Crystal & Space group & System & Functional & Remark & Result & expt. \\
\hline
Al7BN8 & Cm & interstitial As, in the growth that favours it most & r2SCAN with HSE06 band edges & - & formation energy at the VBM for charge state +1 3.37 eV; formation energy at the VBM for charge state 0 6.20 eV & - \\
ScAg2Au8 & C2/m & - & r²SCAN & - & Sc 3d contribution to N(EF) in states per eV per Sc atom 0.68; Ag 4d contribution to N(EF) in states per eV per Ag atom 0.043; Au 5d contribution to N(EF) in states per eV per Au atom 0.066 & - \\
crystalline TiWN2 on amorphous Al2O3 with 7 O/nm² between them & - & - & r²SCAN & a learned potential made the glass & work function of the separated electrode 6.254 eV & - \\
PbIn2Br2Cl2 & C2/m & - & r2SCAN+rVV10 & - & number of electrons in occupied 6s states per Pb atom 2.0; centre of gravity of the occupied Pb 6s states with respect to the top of the valence band -7.12 eV; number of electrons in occupied 6p states per Pb atom 1.3; number of electrons in occupied 5s states per In atom 1.9; centre of gravity of the occupied In 5s states with respect to the top of the valence band -2.51 eV; number of electrons in occupied 5p states per In atom 0.9 & - \\
ErFe4B & P6/mmm & - & r²SCAN & metallic, and in good metals electrons carry most of the heat & electronic thermal conductivity at 300 K from the Wiedemann–Franz law (PBEsol) 24 W/mK; bulk/shear modulus ratio 1.71; longitudinal speed of sound 5.69 km s⁻¹; transverse sound velocity 3.26 km s⁻¹; average sound velocity 3.63 km s⁻¹; characteristic Debye temperature Θ 460 K; minimum lattice thermal conductivity κ_min 1.2 W/mK & - \\
Co2Zr3B2N3 & I4/mmm & - & r²SCAN & - & interband ε2 at 0.5 eV 9.0; interband ε2 at 0.75 eV 18; interband ε2 at 1 eV 17; interband ε2 at 1.25 eV 12; interband ε2 at 1.5 eV 11; interband ε2 at 2 eV 11 & - \\
MgScInSe3 & Cmcm & - & r2SCAN+rVV10 shifted to the HSE06 gap & - & long-wavelength refractive index 2.86; ε∞ 8.17; refractive index at 589 nm 3.29; static electronic birefringence 0.063; refractive-index anisotropy at 589 nm 0.150; direct absorption edge (α = 1 μm⁻¹) 2.45 eV & - \\
Sr3Al2MoO9 & P-3m1 & neutral vacant O site (Va_O) (next to 1 Al and 1 Mo), 45-atom simulation cell, with respect to the elemental phases & HSE06 & doubtful: it includes the strain energy of another functional's geometry & defect formation energy 4.5 eV & - \\
LaIrGe3 & I4mm & - & N12 & - & calculated bandgap energy 0.0 eV & band gap = 0 eV (a metal, no gap) \\
La4B2CI5 & C2/m & - & r2SCAN+rVV10 & - & elastic constant C44 17.8 GPa; elastic constant C55 21.2 GPa; elastic constant C66 13.3 GPa; elastic constant C15 1.8 GPa; elastic constant C25 -9.0 GPa; elastic constant C35 1.1 GPa & - \\
MnNi3 & Pmmn & - & r²SCAN & - & number of electrons in occupied 3d states per Mn atom 5.7; normalized first moment of the occupied Mn 3d projected density of states about EF -2.55 eV; number of electrons in occupied 3d states per Ni atom 8.8; normalized first moment of the occupied Ni 3d projected density of states about EF -2.18 eV & - \\
AuGeS & Pmn2_1 & - & HSE06 & - & calculated fundamental gap including spin–orbit effects 0.00 eV & - \\
Cd4Hg2SeSTe4 & C222 & -0.5% (001) biaxial strain & r²SCAN & - & calculated bandgap energy 0.4 eV & - \\
pyrochlore Bi2Sn2O7 & Fd-3m & (100) surface & r²SCAN & - & surface energy per unit area 1.2 J/m^2 & - \\
Cu8Zn2Ga & Immm & - & r²SCAN & - & Cu–Cu nearest-neighbor distance 2.48 Å; dNN(Cu–Zn) 2.48 Å; dNN(Cu–Ga) 2.52 Å & - \\
film of I4_1md NbP(001) on Fm-3m Cs2TeBr6(100) & - & - & r2SCAN+rVV10 with HSE06 band edges & this method failed a lab check: a barrier's change between two metals on one substrate & hole Schottky barrier 1.55 eV & - \\
Ag3NbTe2Se2 & Cmm2 & - & DD-RSH-CAM with spin-orbit coupling & - & calculated bandgap energy 2.0 eV & - \\
Ag3SnTe3 & R-3 & - & r2SCAN+rVV10 & - & volume-normalized absorption cross section of a small nanosphere in water (400–700 nm) 11 μm²/μm³; volume-normalized absorption cross section of a small nanosphere in water (700–1350 nm) 5.6 μm²/μm³ & - \\
TaRh3 & R-3m & - & r²SCAN & - & ε′(633 nm) 15; ε2 at 633 nm 24 & - \\
Cd3(AsO4)2 & P21/c & Li on Cd's site, site 4e at 0.36 0.69 0.63 & DD-RSH-CAM & - & (+/0) CTL above the VBM 1.17 eV; (+/0) CTL below the CBM 4.17 eV; (0/-) CTL above the VBM 2.08 eV; (0/-) CTL below the CBM 3.25 eV & - \\
Zr2Mn3 & Fdd2 & - & r²SCAN & - & calculated bandgap energy 0.0 eV & - \\
Hf2TiIn & P4/mmm & - & r²SCAN & - & total DOS at the Fermi energy calculated with SOC 0.75 per eV per atom & - \\
I4/mmm Ca4Sb2O(001) on top of I-42d SiO2(001) & - & - & r2SCAN+rVV10 & - & d_min (film–substrate) 2.12 Å; interface dipole barrier -2.58 eV & - \\
Ag2CdGaF8 & P2/m & - & r²SCAN & - & mean atomic spin moment of silver including its induced spin density 0.50 μ_B & - \\